Calculated properties

magnesium hafnium oxide Mg$_3$Hf$_5$O$_{13}$ (space group P1, No. 1), (100) surface plane by r²SCAN -> γ$_{surf}$ 1.59 J m-2
anhydrite (calcium sulfate) by r²SCAN -> S–O nearest-neighbor distance 1.48 angstrom, Ca–O nearest-neighbor distance 2.35 angstrom
intermetallic Y$_4$MgAg$_5$ (space group P4/mmm, No. 123) by r²SCAN -> cell volume per atom 22.8 Å3/atom
intermetallic TiCoPd$_2$ (space group P4/mmm, No. 123) by r²SCAN -> average imaginary part of the interband relative permittivity (800–2500 nm) 32
AgScSe$_2$O$_8$ (space group R-3, No. 148) by r²SCAN -> density of states effective mass for electrons 0.51 m_e, 300 K effective density of conduction-band states N$_C$ 9e+18 cm⁻³, gap to the next-higher conduction band 1.65 eV, m$_h$ 4.1 m_e, m$_h$* (DOS) 13 m_e, effective density of states in the valence band at room temperature 1.1e+21 cm⁻³
NiAs-type cobalt monoantimonide by r²SCAN -> volume scaling exponent of the magnetic moment 7.27, hydrostatic bulk modulus 112 GPa
Sr$_2$Ge$_3$O$_8$ (space group C2/m, No. 12) by r²SCAN -> max. polar LO freq. 737 1/cm
silver zirconium bromide AgZrBr$_6$ (space group C2/m, No. 12) by HSE -> calculated direct band gap 1.01 eV
AlScZnSeTe$_3$ (space group P1, No. 1) by GGA-PBEsol -> hole eff. mass (directional harmonic avg.) 0.701 m_e
cesium radium chromium fluoride CsRa$_2$Cr$_2$F$_{11}$ (space group I4/mmm, No. 139) by r2SCAN+U -> energy above hull (E$_{hull}$) 0.0 meV/atom, mass density 5.16 g/cm3, E$_{form}$ (SOC) -3.526 eV/atom
SbS (space group P-3m1) by r2SCAN+rVV10 (remark: has imaginary modes; may be too low, without LO-TO splitting) -> upper limit of the phonon spectrum 277 1/cm
intermetallic CaCu$_2$Ga$_2$ (space group P4/nmm, No. 129) by r²SCAN (remark: metallic, and in good metals electrons carry most of the heat) -> longitudinal sound velocity 4.43 km s⁻¹, shear wave velocity 2.14 km s⁻¹, average sound velocity 2.41 km s⁻¹, Debye temperature θ$_D$ 277 K, minimum lattice thermal conductivity 0.72 W/m-K
CrP$_2$O$_8$ (space group C2/c, No. 15) by r²SCAN -> avg. on-site spring constant k of Cr 441 N/m, avg. on-site spring constant k of P 910 N/m, avg. on-site spring constant k of O 348 N/m
TeO$_3$(10-11) covered by Si(111) by r2SCAN+rVV10 -> ideal work of separation 4.42 J m-2, minimum distance across the interface d$_{min}$ 1.61 angstrom, interfacial dipole energy -0.909 eV
Mn$_3$OF$_6$ (space group P1, No. 1) by r2SCAN+U -> effective density of states in the valence band at room temperature 2.3e+20 cm⁻³, energy separation to the next valence band of the same spin 0.21 eV, magnitude of the VBM offset between spin channels 1.94 eV
barium yttrium oxide Ba$_3$Y$_2$O$_6$ (space group I4/mmm, No. 139), La replacing Ba, at (0, 0, 0), Wyckoff 2a by r2SCAN with HSE06 band edges (remark: further charges may be stable) -> number of unpaired spins in charge state +1 0.00, number of unpaired spins in charge state 0 1
ordered Ta$_{0.5}$Nb$_{0.5}$Ir$_3$ (space group P4/mmm, No. 123) by r²SCAN -> ⟨V$_{Bader}$⟩(Ta) 11.1 Å3, ⟨V$_{Bader}$⟩(Nb) 11.0 Å3, ⟨V$_{Bader}$⟩(Ir) 16.1 Å3
barium iron nitride BaFeN$_3$ (space group Cmcm, No. 63) by r²SCAN -> AFM ordering temperature (T$_N$) 1220 K, mean-field transition temperature T$_{MF}$ 2270 K, Weiss temperature θ$_W$ -614 K, bandwidth of spin-wave excitations 669 meV, maximum magnon propagation speed 190 km s⁻¹, minimum spin-wave velocity 28 km s⁻¹
ordered Mg$_{0.5}$Zn$_{0.5}$Te$_{0.5}$Se$_{0.5}$ (space group Pca2$_1$, No. 29) by r²SCAN -> cell volume per atom 27.6 Å3/atom
hexagonal MnCoGe (space group P63/mmc) by HISS -> near-Fermi-level density of states (DOS, window half-width ≈ 0.2 eV) 0.316 states/eV per atom, spin polarization around the Fermi energy -20.83 %, largest atomic spin magnetic moment 4.116 Bohr magnetons [measured: ordered moment 2.4 μB (hexagonal Ni2In-type, for Mn, NMR)]
SrZn3 (space group Pmmn) by r²SCAN -> ⟨V$_{Bader}$⟩(Sr) 21.9 Å3, ⟨V$_{Bader}$⟩(Zn) 22.4 Å3
Y$_2$SiSe (space group P4/mmm, No. 123) by HSE -> cell volume per atom 24.3 Å3/atom
HP3-silicon disulfide by HSE06+D3 -> cell volume per atom 20.8 Å3/atom [measured: volume 21.34 Å³/atom (diffraction)]
copper mercury aluminum sulfide CuHg$_2$AlS$_4$ (space group I-4, No. 82), Cu vacancy by r2SCAN with HSE06 band edges -> E(0/1−) - E$_{VBM}$ 0.05 eV, E$_{CBM}$ - E(0/1−) 1.29 eV
intermetallic Co$_4$Sn (space group I4/m, No. 87) by r²SCAN -> formation energy per atom 0.16 eV/atom
intermetallic Mg$_3$Pd$_4$Al$_2$ (space group P-3m1, No. 164) by SevenNet-0 (machine-learned potential) -> incompressibility 108 GPa
CoSi$_2$ contact to β-Ga$_2$O$_3$(001) by r²SCAN -> interfacial energy σ 1.74 J m-2
CrF3 (space group R-3c) by PBE0 -> calculated direct band gap 6.02 eV, mass density 3.63 g/cm3, ΔE vs. competing phases -206 meV/atom [measured: density 3.8 g/cm³ (rhombohedral)]
BiLaSrBaO$_6$ (space group Pc, No. 7), 300 K by r²SCAN -> 100 × F$_{cubic}$/F$_{harmonic}$ at classical thermal displacements 16, 100 × τ$_{4ph}$⁻¹/τ$_{total}$⁻¹ for heat-carrying modes 24, coherence contribution to lattice thermal conductivity in percent 32
cesium thallium bromide Cs$_4$TlBr$_5$ (space group I4, No. 79), ε$_{biax}$ = +1% in the (001) plane by LDA -> cell volume per atom 40.8 Å3/atom
ErPrH$_2$Cl$_4$ (space group P-6m2, No. 187), Pr antisite on the Er site, in equilibrium with the host's decomposition products by r2SCAN+rVV10 with HSE06 band edges (remark: Its formation energy is below zero at every Fermi level, so either the crystal takes up this defect in bulk, or a competing phase that would limit it isn't listed) -> defect formation energy ΔH$_D$,q (q = 0, E$_F$ = E$_V$) -0.19 eV
YNbSi (space group P4/nmm), (100) surface, 11.9 Å film by GGA-PBEsol -> near-Fermi-level density of states (DOS, window half-width ≈ 0.2 eV) 1.047 states/eV per atom